Simulation summary

formula, space group, system, functional, remark, result, expt.
orthorhombic Rb₂P₃(011)/hexagonal GdInO₃(101̄0), -, -, r2SCAN+rVV10, -, interface separation energy 0.609 J/m^2; shortest nearest-neighbour distance across the interface 2.58 Å; interface dipole (ID) -0.971 eV, -
alpha-strontium metatantalate, -, -, G₀W₀@r2SCAN, -, quasi-particle gap from single-shot GW 5.35 eV, "band gap = 4.4 eV (powder, diffuse-reflection absorption spectroscopy)"
Rh4CuAl3, R-3m, +0.5% uniaxial strain along [1-100], optB88-vdW, -, density of electronic states g(E) within roughly 0.2 eV on either side of the Fermi level 0.360 states/eV per atom, -
(101)-oriented BiEu₂S₄ surface, #62, terminated by S over Bi and Eu, r²SCAN, -, azimuthally averaged tensile surface stress 0.6 N/m, -
Zn₈Ag, #12, -, r²SCAN, -, Im ε_inter at ħω = 3 eV 14; Im ε_inter at ħω = 5 eV 1.9, -
Al₄YLa₃, #123, -, r²SCAN, "metallic, and in good metals electrons carry most of the heat", bulk/shear modulus ratio 1.65; longitudinal speed of sound 4.52 km s⁻¹; shear sound velocity 2.62 km s⁻¹; average sound velocity 2.90 km s⁻¹; Debye temperature TD 290 K; minimum phonon thermal conductivity 0.61 W/m-K, -
Ba8Sn2Sb, C2/m, -, r²SCAN, -, calculated energy gap including spin-orbit interaction 0.00 eV, -
Sn₃Hg₃Th₂, #47, -, r²SCAN, -, volume per atom 26 A^3/atom, -
AcSm₂Cs₃Se₆, #12, -, r2SCAN+rVV10, 4f levels left out, distance to the convex hull 8 meV/atom; density ρ 5.56 g/cm^3; formation energy with SOC -2.044 eV atom⁻¹, -
BiMg₂BaSb, #156, -, r²SCAN, signs depend on the cell's orientation, second-harmonic generation coefficient d33 -12.2 pm/V; second-harmonic generation coefficient d22 -4.49 pm/V; second-harmonic generation coefficient d31 -3.28 pm/V, -
Y2MgZn2, Cmmm, -, r²SCAN, -, ρ × λ (worst axis) 16.0 ×10⁻¹⁶ Ω m², -
CdRb₂Cs₂P₂, #166, cell parameters taken from Cs₂K₂CdP₂, SCAN+rVV10, -, calculated Eg 1.0 eV, -
orthorhombic bismuth(III) sulfide, -, "bismuth-site lead, 4c position, (x, y, z) = (0.01, 0.25, 0.17)", DD-RSH-CAM, further charges may be stable, (+/3+) thermodynamic transition level above the valence band edge 0.39 eV; (+/3+) thermodynamic transition level below the conduction band edge 1.54 eV; (-/+) thermodynamic transition level above the valence band edge 0.83 eV; (-/+) thermodynamic transition level below the conduction band edge 1.10 eV, -
Ni4Cu3Sn, Pmma, -, r²SCAN, -, Ni 3d electron count per atom (filled states) 9.0; barycentre of the filled part of the Ni 3d band referenced to the Fermi energy -1.61 eV; Cu 3d electron count per atom (filled states) 9.7; barycentre of the filled part of the Cu 3d band referenced to the Fermi energy -2.95 eV; Sn 5s electron count per atom (filled states) 1.4; barycentre of the filled part of the Sn 5s band referenced to the Fermi energy -8.72 eV, -
TaFeMg₂O₆, #146, T/K = 300, r2SCAN+U, -, 3rd-order/2nd-order force ratio in percent for thermal displacements with classical statistics 15; percent 4-phonon contribution to τ⁻¹ of heat-carrying phonons 4; wave-like tunneling share of κL in percent 4, -
CrSO4·3H2O, Cc, -, r2SCAN+U and HSE06, -, wavenumber of the highest-lying longitudinal polar phonon 3605 1/cm, -
LiAgCaBr4, Imma, -, r2SCAN+rVV10, -, distance to the convex hull 22 meV/atom; cohesive energy per atom 3.43 eV atom⁻¹; density ρ 4.07 g/cm^3, -
AgCu₂Pd₉, #123, -, r²SCAN, -, electric field gradient Vzz at Cu -0.15 ×10²¹ V/m²; Cu quadrupolar asymmetry parameter ηQ 0.00; size of the Cu NMR quadrupolar coupling CQ 0.772 MHz; max. NQR freq. (Cu) 0.386 MHz; electric field gradient Vzz at Ag 0.41 ×10²¹ V/m²; Ag quadrupolar asymmetry parameter ηQ 0.00, -
PaSrLi₂Cl₈, #65, -, r2SCAN+rVV10, -, ΔE to next VB (same spin) 2.55 eV; separation of the valence-band edges of the two spin channels 2.57 eV, -
BeCdSe₂, #33, -, r2SCAN shifted to the HSE06 gap, -, n(0) 2.44; ε_inf 5.94; refractive index n (λ = 589 nm) 2.58; optical birefringence (λ → ∞) 0.056; double refraction for 589 nm light 0.073; Abbe number Vd 12, -
ZnLa₂, #12, -, r²SCAN, -, Bader volume averaged over La sites 31.3 Å^3; Bader volume averaged over Zn sites 27.6 Å^3, -
InWN3, Pmc21, +2% biaxial strain in the (001) plane, r²SCAN, -, calculated minimum direct band gap 1.461 eV, -
Ag2HgSiSe2S2, Fmm2, -, r²SCAN, -, ν of the strongest IR band 480 1/cm; infrared intensity IIR of the strongest IR-active phonon 825 km/mol; IR intensity summed over all modes 2398 km/mol; wavenumber of the highest-lying longitudinal polar phonon 511 1/cm, -
GaSi, #216, -, r²SCAN, -, density ρ 3.70 g/cm^3; energy relative to competing phases 322 meV/atom; cohesive energy per atom 3.43 eV atom⁻¹; N(EF) 0.56 per eV per atom, -